According to r²SCAN+U, Ba3Fe2TeO9 (P63mc) has a vibrational entropy at 50 K of 28 J/(mol K), a vibrational entropy at 100 K of 100 J/(mol K), a vibrational entropy at 200 K of 240 J/(mol K), a vibrational entropy at 298 K of 351 J/(mol K), a vibrational entropy at 600 K of 584 J/(mol K) and a vibrational entropy at 1000 K of 768 J/(mol K).
According to PBEsol+DMFT, the (110) Hf2NbAg surface (P4/mmm) (4.8 Å thick film) has a Sommerfeld coefficient of 16.516 mJ/(mol K²).
At the r²SCAN+rVV10 level, AgI (F-43m) shows a vibrational entropy at 50 K of 34.4 J/(mol K), a vibrational entropy at 100 K of 61.4 J/(mol K), a vibrational entropy at 200 K of 93.8 J/(mol K), a vibrational entropy at 298 K of 113.2 J/(mol K), a vibrational entropy at 600 K of 147.8 J/(mol K) and a vibrational entropy at 1000 K of 173.2 J/(mol K). In the lab, AgI (phase not stated) shows a standard entropy of 27.6 cal/(mol K) (298 K, heat capacity integration).
According to DFT-r2SCAN, Zr2VPt (P4/mmm) has a formation energy relative to the convex hull of 72 meV per atom, an atomisation energy per atom of 6.00 eV per atom, a DOS at the Fermi level of 0.77 per eV per atom, a band-structure Sommerfeld coefficient γ_band of 7.28 mJ/(mol K²), a mass density of 9.59 g cm⁻³ and a formation energy with SOC of -0.562 eV per atom.
At the r²SCAN+rVV10, harmonic level, Sr3CuGe2 (Pnma) shows a r2SCAN first phonon gap ω_top/ω_bottom (no gap = 1) of 1, a r2SCAN ZPE of 20.8 meV per atom and a DFT (r2SCAN) vibrational entropy at T = 298 K of 253.2 J/(mol K).
According to PBEsol+DMFT, HfGa2-type TiAl2 ((001) plane strained biaxially by -1.5%) has a Sommerfeld coefficient of 2.463 mJ/(mol K²).
According to DFT-r2SCAN, K6InO4 (P63mc) has a formation energy relative to the convex hull of 63 meV per atom, an atomisation energy per atom of 2.99 eV per atom, a DOS at the Fermi level of 0.09 per eV per atom, a band-structure Sommerfeld coefficient γ_band of 2.2 mJ/(mol K²) and a mass density of 2.93 g cm⁻³.
According to PBEsol+DMFT, ordered W0.25Mo0.75 (Cmmm) has a Sommerfeld coefficient of 1.385 mJ/(mol K²).
At the r²SCAN+U level, KCr2TiO8 (C2/m) shows a formation energy relative to the convex hull of 61 meV per atom, a DOS at the Fermi level of 0.16 per eV per atom, a band-structure Sommerfeld coefficient γ_band of 4.6 mJ/(mol K²) and a mass density of 2.86 g cm⁻³.
According to PBEsol + SOC, LaIr2Si2 (P4/nmm) has a superconducting gap Δ of 0.15 meV, a relative spread of the superconducting gap of 35 %, a λ_L of 65 nm, a coherence length of 390 nm, a phonon-enhanced Sommerfeld coefficient of 8.4 mJ/(K² mol of formula units) and a density of states at the Fermi level for both spins of 0.48 per eV per atom. Experimentally, it has a Sommerfeld coefficient of 8.1 mJ/(mol K²) (from the heat capacity, on a polycrystal).
According to PBEsol+DMFT, RuCoCuAl (P4mm) ([001], [110] shear strain component = +4.5%) has a Sommerfeld coefficient of 19.188 mJ/(mol K²).
According to DFT-r2SCAN, Ti6Nb3Pd (P21/m) has a formation energy relative to the convex hull of 53 meV per atom, an atomisation energy per atom of 5.23 eV per atom, a DOS at the Fermi level of 1.00 per eV per atom, a band-structure Sommerfeld coefficient γ_band of 23.5 mJ/(mol K²) and a mass density of 6.54 g cm⁻³.
At the DFT-r2SCAN level, YScPdAu (Amm2) shows a formation energy relative to the convex hull of 52 meV per atom, an atomisation energy per atom of 4.80 eV per atom, a DOS at the Fermi level of 0.60 per eV per atom, a band-structure Sommerfeld coefficient γ_band of 5.64 mJ/(mol K²), a mass density of 8.54 g cm⁻³ and a formation energy with SOC of -0.902 eV per atom.
At the DFT-r2SCAN level, ScNiP (Pnma) shows a formation energy relative to the convex hull of 0.0 meV per atom, an atomisation energy per atom of 5.30 eV per atom, a DOS at the Fermi level of 0.05 per eV per atom, a band-structure Sommerfeld coefficient γ_band of 0.36 mJ/(mol K²) and a mass density of 5.39 g cm⁻³.
At the PBEsol+DMFT level, Fe3CoSi4 (R3) shows a Sommerfeld coefficient of 36.512 mJ/(mol K²).
At the DFT-r2SCAN level, CuAuSn3 (P-1) shows a formation energy relative to the convex hull of 119 meV per atom, an atomisation energy per atom of 3.36 eV per atom, a DOS at the Fermi level of 0.41 per eV per atom, a band-structure Sommerfeld coefficient γ_band of 4.85 mJ/(mol K²), a mass density of 9.45 g cm⁻³ and a formation energy with SOC of 0.059 eV per atom.
At the PET-OMAD-S (machine-learned potential) level, MgScIrRh (F-43m) shows a min. optical phonon freq. at Γ (imag. as negative) of 151.8 cm⁻¹, a mean coefficient of linear thermal expansion at T = 300 K of 10.32 ×10⁻⁶ K⁻¹, a Grüneisen γ(300 K) of 1.816, a molar heat capacity at constant pressure and 300 K of 93.60 J/(mol K) and a standard entropy at 298.15 K of 122.80 J/(mol K).
At the PBEsol+DMFT level, VFeCoAu (Pmmm) shows a Sommerfeld coefficient of 22.772 mJ/(mol K²).
According to DFT-r2SCAN, CeSiO4 (I41/amd) has a heat capacity at constant volume (50 K) of 13.2 J/(mol K), a heat capacity at constant volume (100 K) of 43.2 J/(mol K), a heat capacity at constant volume (200 K) of 83.4 J/(mol K), a heat capacity at constant volume (298 K) of 105.6 J/(mol K), a heat capacity at constant volume (600 K) of 133.8 J/(mol K) and a heat capacity at constant volume (1000 K) of 143.4 J/(mol K).
According to DFT-r2SCAN, amorphous Ca68Ti20La12 (remark: a learned potential made the glass; the alloy has partly unmixed; some cells are partly ordered) has a S_vib at T = 300 K of 5.11 k_B per atom and a ZPE of 22.3 meV per atom.
At the DFT-r2SCAN level, TaCrSi2 (Pbam) shows a formation energy relative to the convex hull of 59 meV per atom, an atomisation energy per atom of 5.56 eV per atom, a DOS at the Fermi level of 0.55 per eV per atom, a band-structure Sommerfeld coefficient γ_band of 5.16 mJ/(mol K²), a mass density of 8.82 g cm⁻³ and a formation energy with SOC of -0.366 eV per atom.
At the DFT-r2SCAN level, Cs2PaTe3O12 (R-3m) shows a formation energy relative to the convex hull of 13 meV per atom, an atomisation energy per atom of 4.54 eV per atom, a DOS at the Fermi level of 0.08 per eV per atom, a band-structure Sommerfeld coefficient γ_band of 3.4 mJ/(mol K²), a mass density of 5.92 g cm⁻³ and a formation energy with SOC of -1.829 eV per atom.
According to PBEsol+DMFT, Rh5Co (P4/mmm) has a Sommerfeld coefficient of 36.654 mJ/(mol K²).
According to r²SCAN+U, Ba2La2NiTe2O12 (R-3) has a vibrational entropy at 50 K of 36 J/(mol K), a vibrational entropy at 100 K of 124 J/(mol K), a vibrational entropy at 200 K of 291 J/(mol K), a vibrational entropy at 298 K of 428 J/(mol K), a vibrational entropy at 600 K of 718 J/(mol K) and a vibrational entropy at 1000 K of 950 J/(mol K).
According to DFT-r2SCAN, Y2Cu3Al (P63/mmc) has a formation energy relative to the convex hull of 40 meV per atom, an atomisation energy per atom of 4.24 eV per atom, a DOS at the Fermi level of 0.48 per eV per atom, a band-structure Sommerfeld coefficient γ_band of 6.78 mJ/(mol K²) and a mass density of 6.25 g cm⁻³.
At the PBEsol+DMFT level, LiMoPO (Pmma) ((100) plane strained biaxially by -1.2%) shows a Sommerfeld coefficient of 13.200 mJ/(mol K²).
At the DFT-r2SCAN level, La8Ru2C (C2/m) shows a formation energy relative to the convex hull of 87 meV per atom, an atomisation energy per atom of 4.87 eV per atom, a DOS at the Fermi level of 0.93 per eV per atom, a band-structure Sommerfeld coefficient γ_band of 24.2 mJ/(mol K²) and a mass density of 6.49 g cm⁻³.
According to DFT-r2SCAN, Mg5CdO6 (C2/m) has a heat capacity at constant volume (50 K) of 14 J/(mol K), a heat capacity at constant volume (100 K) of 70 J/(mol K), a heat capacity at constant volume (200 K) of 179 J/(mol K), a heat capacity at constant volume (298 K) of 232 J/(mol K), a heat capacity at constant volume (600 K) of 280 J/(mol K) and a heat capacity at constant volume (1000 K) of 292 J/(mol K).
According to DFT-r2SCAN, Sr3PtAg3 (C2/m) has a formation energy relative to the convex hull of 58 meV per atom, an atomisation energy per atom of 3.23 eV per atom, a DOS at the Fermi level of 0.41 per eV per atom, a band-structure Sommerfeld coefficient γ_band of 6.72 mJ/(mol K²), a mass density of 6.47 g cm⁻³ and a formation energy with SOC of -0.402 eV per atom.
According to DFT-r2SCAN, ScRh3 (Pm-3m) has a heat capacity at constant volume (50 K) of 26.0 J/(mol K), a heat capacity at constant volume (100 K) of 64.4 J/(mol K), a heat capacity at constant volume (200 K) of 88.4 J/(mol K), a heat capacity at constant volume (298 K) of 94.4 J/(mol K), a heat capacity at constant volume (600 K) of 98.4 J/(mol K) and a heat capacity at constant volume (1000 K) of 99.2 J/(mol K).
At the DFT-r2SCAN level, Ba3Au3Zn (C2/m) shows a formation energy relative to the convex hull of 13 meV per atom, an atomisation energy per atom of 3.24 eV per atom, a DOS at the Fermi level of 0.66 per eV per atom, a band-structure Sommerfeld coefficient γ_band of 10.85 mJ/(mol K²), a mass density of 8.07 g cm⁻³ and a formation energy with SOC of -0.689 eV per atom.
According to PBEsol+DMFT, SnSiFe6Ge4 (P6/mmm) has a Sommerfeld coefficient of 209.8 mJ/(mol K²).